Calculated properties

[HSE06 hybrid DFT] rhombohedral MgHPO3·6H2O (space group R3): computed band gap = 7.55 eV
[HSE06 hybrid DFT] tetragonal NNbO2Sr (space group I4cm): computed band gap = 2.79 eV [experiment: NNbO2Sr (alloy, I4/mcm): band gap 1.9 eV (optical absorption edge)]